Calculated properties

DFT (r2SCAN) predicts that TiAu$_2$Zn$_6$ intermetallic (C2/m) has an Im ε$_{inter}$ at ħω = 3 eV of 19 and an Im ε$_{inter}$ at ħω = 5 eV of 4.0.
WC predicts that YPt intermetallic (Pm$\bar{3}$m) has a volume per atom of 20.6 Å³ per atom.
PBEsol+D3 gives LaFBr$_2$ (P6$_3$/mmc) (remark: without LO-TO splitting) an ω$_{max}$(Γ) of 317 cm^-1.
revPBE+D3 predicts that LiMgVO$_4$ (lithium magnesium vanadium oxide) (Cmcm) has a static dielectric constant of 9.1. When it is measured, the static permittivity is 9.1 (microwave dielectric measurement).